AuAgBr5 in C2/m by r²SCAN+D3(BJ) => volume 31.8 Å3/atom
BiNi2TiO6 in P212121 by r²SCAN+U+rVV10 => volume 11.0 Å3/atom
gadolinia in Ia-3, no. 206 by r²SCANh => volume 15.7 Å3/atom [expt.: volume 15.70 Å³/atom (diffraction)]
B<sub>2</sub>CaH<sub>8</sub> in Fddd, no. 70 by r²SCAN => volume 11.5 Å3/atom
BaRuTeO6 in P312 by r²SCAN => volume 15.4 Å3/atom
CuRh<sub>2</sub>Si<sub>3</sub>Y<sub>2</sub> in Amm2, no. 38 by r²SCAN => volume 17.1 Å3/atom
AuH<sub>3</sub>Na in P-1, no. 2 by r²SCAN+rVV10 => volume 13.1 Å3/atom
Rb2Na2ZrS3Se in P1 by PET-OMat-S (machine-learned potential) => volume 37.6 Å3/atom
Au<sub>2</sub>CuTa<sub>3</sub>Zn<sub>6</sub> in Cmmm, no. 65 by r²SCAN => volume 15.2 Å3/atom
IrMg<sub>4</sub>RuSn<sub>2</sub> in P-6m2, no. 187 by r²SCAN => volume 19.2 Å3/atom
Rh<sub>3</sub>Sb in Pm-3m, no. 221 by r²SCAN => volume 15.1 Å3/atom
Mn12Si3Ge in Pm-3m by HSE (remark: doubtful: the run may have ended in a false, metastable or unconverged electronic or spin state) => volume 11.0 Å3/atom
Ca<sub>2</sub>GePPt<sub>6</sub> in Pmmn, no. 59 by r²SCAN => volume 19.0 Å3/atom
Bi<sub>2</sub>Pb<sub>5</sub>S<sub>8</sub> in P-3m1, no. 164 by r²SCAN+rVV10 => volume 26.1 Å3/atom
BaBr<sub>12</sub>Sn<sub>2</sub>Sr in R-3m, no. 166 by GGA-PBEsol => volume 40.5 Å3/atom
Co<sub>2</sub>Mg<sub>3</sub>Si in Fd-3m, no. 227 by r²SCAN => volume 14.9 Å3/atom